DFT results

SnGaCo (C2/m, no. 12) | DFT (r2SCAN) | log-log slope of magnetic moment versus volume 2.80 | bulk modulus −V(∂P/∂V) 97.5 GPa
cubic InP(110)/orthorhombic BaTiO3(100) interface, lattice match 2 | r²SCAN+rVV10 | work per unit area to separate the interface into two free surfaces 0.759 J/m2 | minimum atom–atom distance between film and substrate 2.25 Å | interfacial dipole shift 0.141 eV
AgYSe2 (Cm, no. 8) | DFT (r2SCAN) | E above hull 35 meV/atom | cohesive energy 4.41 eV/atom | density 6.00 g/cm^3; vs lab value: AgYSe2 (orthorhombic, AgErSe2 type, P212121): density = 5.79 g/cm³ (X-ray density)
ordered In0.5Al0.5Se (I4/mcm, no. 140), 300 K | r²SCAN+rVV10 | frequency ω at which the normalized cumulative κL of 100 nm grains reaches 50% 79 cm⁻¹ | frequency ω at which the normalized cumulative κL of 100 nm grains reaches 90% 171 cm⁻¹
GaS (gallium monosulfide) (R3m, no. 160), +1.5% equibiaxial strain in (0001) | DFT (LDA) | computed lowest direct bandgap 1.152 eV; vs lab value: unstrained GaS (P63/mmc): smallest direct gap = 2.92 eV (modulated reflectance at room temperature)
InAu3Ag2 (Cmmm, no. 65) | DFT (r2SCAN) | absorption cross section per unit volume of a small sphere in water from 400 to 700 nm 26 μm²/μm³ | absorption cross section per unit volume of a small sphere in water from 700 to 1350 nm 1.5 μm²/μm³
Au7Ca3Si4 (C2/m, no. 12) | DFT (r2SCAN) | electronic DOS at the Fermi energy 0.31 per eV per atom
Ir2V2Y (I4/mmm, no. 139) | DFT (r2SCAN) (remark: The state that began with all its spins parallel has lost its moments, and lies 7.7 meV per spin above this order in r2SCAN, which is far less than parallel spins do in the model. So its spins don't follow the model, and none of these values can be relied on) | average spin moment ms per V site including the moments it induces 0.59 Bohr magnetons
CoCu2SiS4 (I-42m, no. 121) | DFT (r2SCAN) | enthalpy of formation -0.56 eV/atom
beta-NaFeO2-type zinc germanium dinitride | r²SCAN+rVV10 | density 6.12 g/cm^3 | E_compound − E_competing phases -235 meV/atom | cohesive energy 4.23 eV/atom
ordered Cu3Ta0.5Nb0.5Te4 (P-4m2, no. 115) | r²SCAN+rVV10 | B/G 1.52 | longitudinal speed of sound 3.25 km/s | vt 1.92 km/s | Debye sound velocity vD 2.13 km/s | Debye temperature θD 215 K | minimum lattice contribution to the thermal conductivity 0.45 W/mK
Rh2MgY (Fm-3m, no. 225) | DFT (r2SCAN) | R at λ = 450 nm 49 % | R at λ = 550 nm 58 % | R at λ = 633 nm 58 % | R at λ = 650 nm 57 %